DFT results

ordered AlAs₀.₅Sb₀.₅ (space group Pmm2) by PBEsol -> lowest optical phonon at the zone centre (negative if imaginary) 50.65 cm⁻¹, mean linear thermal expansion coefficient at 300 K 3.495 10⁻⁶/K, mean Grüneisen parameter at 300 K 0.447, heat capacity at constant pressure at 300 K 45.00 J/(mol K), entropy at 298.15 K 62.08 J/(mol K)
Cd2SnS3 (space group P-3m1) by PBEsol -> lowest optical phonon at the zone centre (negative if imaginary) 67.38 cm⁻¹, mean linear thermal expansion coefficient at 300 K 19.41 10⁻⁶/K, thermal expansion coefficient across the c axis at 300 K 15.64 10⁻⁶/K, thermal expansion coefficient along the c axis at 300 K 26.95 10⁻⁶/K, mean Grüneisen parameter at 300 K 2.283, heat capacity at constant pressure at 300 K 149.28 J/(mol K)
Sc₂Te₃ (space group Immm) by PET-OMAD-S (machine-learned potential) -> lowest optical phonon at the zone centre (negative if imaginary) 55.49 cm⁻¹, mean linear thermal expansion coefficient at 300 K 19.88 10⁻⁶/K, mean Grüneisen parameter at 300 K 1.383, heat capacity at constant pressure at 300 K 123.00 J/(mol K), entropy at 298.15 K 206.00 J/(mol K)
MgBe₂Te₃ (space group Cc) by r2SCAN -> lowest optical phonon at the zone centre (negative if imaginary) 58.59 cm⁻¹, mean linear thermal expansion coefficient at 300 K 7.617 10⁻⁶/K, mean Grüneisen parameter at 300 K 0.832, heat capacity at constant pressure at 300 K 132.00 J/(mol K), entropy at 298.15 K 181.02 J/(mol K)
Ag2CO3 (space group P21/m) by PET-OMAD-S (machine-learned potential) -> lowest optical phonon at the zone centre (negative if imaginary) 18.81 cm⁻¹, mean linear thermal expansion coefficient at 300 K 21.73 10⁻⁶/K, mean Grüneisen parameter at 300 K 1.360, heat capacity at constant pressure at 300 K 109.80 J/(mol K), entropy at 298.15 K 160.80 J/(mol K); vs measured: heat capacity 112.26 J/(mol K) (298 K), standard entropy 167 J/(mol K) (298.15 K, evaluated compilation)
Ba₂HgGe (space group Fm3̄m) by PET-OMAD-S (machine-learned potential) -> lowest optical phonon at the zone centre (negative if imaginary) 47.34 cm⁻¹, mean linear thermal expansion coefficient at 300 K 19.95 10⁻⁶/K, mean Grüneisen parameter at 300 K 1.476, heat capacity at constant pressure at 300 K 101.40 J/(mol K), entropy at 298.15 K 222.32 J/(mol K)
GaP (space group P4₂/mnm) by PET-OMAD-S (machine-learned potential) -> lowest optical phonon at the zone centre (negative if imaginary) 30.93 cm⁻¹, mean linear thermal expansion coefficient at 300 K 7.377 10⁻⁶/K, mean Grüneisen parameter at 300 K 0.933, heat capacity at constant pressure at 300 K 44.34 J/(mol K), entropy at 298.15 K 54.86 J/(mol K); vs measured: GaP (F-43m): linear thermal expansion coefficient 4.65 10⁻⁶/K (295 K), Grüneisen parameter 0.76 (high-temperature value, thermal expansion), heat capacity 43.64 J/(mol K), standard entropy 12.4 cal/(mol K) (298 K)
SrBi₂O₆ (space group P3̄1m) by r2SCAN -> lowest optical phonon at the zone centre (negative if imaginary) 83.37 cm⁻¹, mean linear thermal expansion coefficient at 300 K 6.613 10⁻⁶/K, mean Grüneisen parameter at 300 K 0.706, heat capacity at constant pressure at 300 K 180.99 J/(mol K), entropy at 298.15 K 212.85 J/(mol K)
WTi₂Pt (space group P4/mmm) by PET-OMAD-S (machine-learned potential) -> lowest optical phonon at the zone centre (negative if imaginary) 120.3 cm⁻¹, mean linear thermal expansion coefficient at 300 K 8.772 10⁻⁶/K, mean Grüneisen parameter at 300 K 1.980, heat capacity at constant pressure at 300 K 95.04 J/(mol K), entropy at 298.15 K 132.48 J/(mol K)
HfSnGe2O8 (space group Cmmm) by r2SCAN -> lowest optical phonon at the zone centre (negative if imaginary) 97.40 cm⁻¹, mean linear thermal expansion coefficient at 300 K 3.967 10⁻⁶/K, mean Grüneisen parameter at 300 K 1.002, heat capacity at constant pressure at 300 K 218.0 J/(mol K), entropy at 298.15 K 195.4 J/(mol K)
GaAsO₄ (space group Cmmm) by r2SCAN -> lowest optical phonon at the zone centre (negative if imaginary) 142.0 cm⁻¹, mean linear thermal expansion coefficient at 300 K 6.748 10⁻⁶/K, mean Grüneisen parameter at 300 K 1.407, heat capacity at constant pressure at 300 K 103.92 J/(mol K), entropy at 298.15 K 87.06 J/(mol K); vs measured: GaAsO4 (P3121): heat capacity 118.26 J/(mol K) (298 K)
PdGa₂ (space group Fm3̄m) by PET-OMAD-S (machine-learned potential) -> lowest optical phonon at the zone centre (negative if imaginary) 160.6 cm⁻¹, mean linear thermal expansion coefficient at 300 K 13.91 10⁻⁶/K, mean Grüneisen parameter at 300 K 1.896, heat capacity at constant pressure at 300 K 73.53 J/(mol K), entropy at 298.15 K 114.36 J/(mol K)
LuZr₃N₄ (space group Pm3̄m) by PBEsol -> lowest optical phonon at the zone centre (negative if imaginary) 171.1 cm⁻¹, mean linear thermal expansion coefficient at 300 K 6.396 10⁻⁶/K, mean Grüneisen parameter at 300 K 1.749, heat capacity at constant pressure at 300 K 161.04 J/(mol K), entropy at 298.15 K 154.96 J/(mol K)
CrB-type ZrSi by PET-OMAD-S (machine-learned potential) -> lowest optical phonon at the zone centre (negative if imaginary) 150.9 cm⁻¹, mean linear thermal expansion coefficient at 300 K 8.429 10⁻⁶/K, mean Grüneisen parameter at 300 K 1.589, heat capacity at constant pressure at 300 K 44.52 J/(mol K), entropy at 298.15 K 49.16 J/(mol K); vs measured: ZrSi (phase not stated): linear thermal expansion coefficient 8.3 10⁻⁶/K
ordered In₀.₂Ga₀.₄Al₀.₄As (space group Imm2) by PBEsol -> lowest optical phonon at the zone centre (negative if imaginary) 49.91 cm⁻¹, mean linear thermal expansion coefficient at 300 K 4.450 10⁻⁶/K, mean Grüneisen parameter at 300 K 0.562, heat capacity at constant pressure at 300 K 45.90 J/(mol K), entropy at 298.15 K 65.02 J/(mol K)
Mg₃Ca (space group Pm3̄m) by PET-OMAD-S (machine-learned potential) -> lowest optical phonon at the zone centre (negative if imaginary) 141.7 cm⁻¹, mean linear thermal expansion coefficient at 300 K 25.51 10⁻⁶/K, mean Grüneisen parameter at 300 K 1.496, heat capacity at constant pressure at 300 K 98.56 J/(mol K), entropy at 298.15 K 139.72 J/(mol K)
RuIrGa₂ (space group Fm3̄m) by PET-OMAD-S (machine-learned potential) -> lowest optical phonon at the zone centre (negative if imaginary) 156.1 cm⁻¹, mean linear thermal expansion coefficient at 300 K 10.16 10⁻⁶/K, mean Grüneisen parameter at 300 K 2.266, heat capacity at constant pressure at 300 K 96.28 J/(mol K), entropy at 298.15 K 132.76 J/(mol K)
Zr₂PtPdSi₂ (space group Pmn2₁) by r2SCAN -> lowest optical phonon at the zone centre (negative if imaginary) 85.53 cm⁻¹, mean linear thermal expansion coefficient at 300 K 8.028 10⁻⁶/K, mean Grüneisen parameter at 300 K 1.938, heat capacity at constant pressure at 300 K 137.34 J/(mol K), entropy at 298.15 K 171.06 J/(mol K)
SnSSe (space group I2₁2₁2₁) by PBEsol -> lowest optical phonon at the zone centre (negative if imaginary) 28.98 cm⁻¹, mean linear thermal expansion coefficient at 300 K 13.44 10⁻⁶/K, mean Grüneisen parameter at 300 K 0.304, heat capacity at constant pressure at 300 K 70.17 J/(mol K), entropy at 298.15 K 119.82 J/(mol K)
Y₆Al₂O (space group Fm3̄m) by PET-OMAD-S (machine-learned potential) -> lowest optical phonon at the zone centre (negative if imaginary) 45.49 cm⁻¹, mean linear thermal expansion coefficient at 300 K 11.31 10⁻⁶/K, mean Grüneisen parameter at 300 K 1.308, heat capacity at constant pressure at 300 K 213.39 J/(mol K), entropy at 298.15 K 305.91 J/(mol K)
Ti₂WAl (space group P4/mmm) by PET-OMAD-S (machine-learned potential) -> lowest optical phonon at the zone centre (negative if imaginary) 185.8 cm⁻¹, mean linear thermal expansion coefficient at 300 K 7.837 10⁻⁶/K, mean Grüneisen parameter at 300 K 1.356, heat capacity at constant pressure at 300 K 91.60 J/(mol K), entropy at 298.15 K 109.24 J/(mol K)
LaZr₃N₄ (space group Pm3̄m) by PBEsol -> lowest optical phonon at the zone centre (negative if imaginary) 91.63 cm⁻¹, mean linear thermal expansion coefficient at 300 K 9.166 10⁻⁶/K, mean Grüneisen parameter at 300 K 2.260, heat capacity at constant pressure at 300 K 175.52 J/(mol K), entropy at 298.15 K 193.76 J/(mol K)
TiNbAl₂ (space group P4/mmm) by r2SCAN -> lowest optical phonon at the zone centre (negative if imaginary) 244.8 cm⁻¹, mean linear thermal expansion coefficient at 300 K 7.822 10⁻⁶/K, mean Grüneisen parameter at 300 K 1.414, heat capacity at constant pressure at 300 K 91.24 J/(mol K), entropy at 298.15 K 98.96 J/(mol K)
gamma-MgH₂, started as Pca21 by PET-OMAD-S (machine-learned potential) -> lowest optical phonon at the zone centre (negative if imaginary) 177.8 cm⁻¹, mean linear thermal expansion coefficient at 300 K 7.141 10⁻⁶/K, mean Grüneisen parameter at 300 K 0.535, heat capacity at constant pressure at 300 K 35.61 J/(mol K), entropy at 298.15 K 31.80 J/(mol K); vs measured: MgH2 (P42/mnm): heat capacity 35.4 J/(mol K) (single crystal, 298 K), standard entropy 31.1 J/(mol K) (single crystal, 298 K)